We ran r²SCAN+U shifted to the HSE06 gap on MgMn2O4 [Imma, No. 74] and found that its real part of the refractive index for E ∥ a at 589 nm is 2.71, its refractive index along the b axis at 589 nm is 3.04 and its n (E ∥ c, λ = 589 nm) is 2.57. We ran r²SCAN+rVV10 on Cs2RaBr4 [I-42d, No. 122] and found that its nearest-neighbour Ra–Br distance is 3.39 Å and its nearest-neighbour Cs–Br distance is 3.51 Å. When NbAu [Cmme, No. 67] is calculated with r2SCAN, the calculated electronic band gap Eg with SOC included is 0.00 eV. We ran PBEsol on CoNiTe2O2 [P4mm, No. 99] (biaxially strained by +2.4% in the (001) plane) and found that its lowest q = 0 optical phonon frequency ν_opt (minus sign if imaginary) is 42.75 cm-1. When Nb2CN [Amm2, No. 38] is calculated with SOGGA, the formation energy from the elements is -0.77 eV/atom. We ran r²SCAN+rVV10 with HSE06 band edges on Cl on S's site in Ta2Sb2S7 [Imm2] (site 4d at 0 0.39 0.58) (remark: further charges may be stable) and found that its ε(+1/0) − Ev is 0.64 eV and its Ec − ε(+1/0) is 0.01 eV. When the layered LiNbO2(0001)/mullite-type Bi2Al4O9(010) interface is calculated with r²SCAN+rVV10, the work of interfacial separation is 0.756 J/m², the smallest cross-interface atomic separation is 1.96 Å and the interface dipole potential step ΔV is -0.949 eV. When Dy2Pt9Ge3 [C2/c, No. 15] is calculated with r2SCAN, the mean atomic volume is 16.7 Å³ per atom. We ran r2SCAN on Rb2LaPrO4 [P2/m, No. 10] and found that its E(VB) − E(VB−1) is 0.05 eV. We ran r2SCAN on TiSnPt2S8 [C2/m, No. 12] (+1.6% [001] uniaxial strain) and found that its unit-cell parameter a is 11.86 Å, its unit-cell parameter b is 7.135 Å, its c is 7.285 Å, its ρ is 5.295 g cm⁻³, its mean nearest-neighbour distance is 2.417 Å and its shortest center-to-vertex distance in the Pt coordination polyhedron is 2.390 Å. We ran r²SCAN+rVV10 on NaLi2Ti2Ga3(001) [P4/nmm, No. 129] and found that its work function φ is 2.49 eV. We ran r2SCAN on TaO [R-3m, No. 166] (under 8 GPa pressure) and found that its mean atomic volume is 10.7 Å³ per atom. As measured, TaO (Fm-3m) at ambient pressure has a volume of 10.50 Å³/atom (diffraction).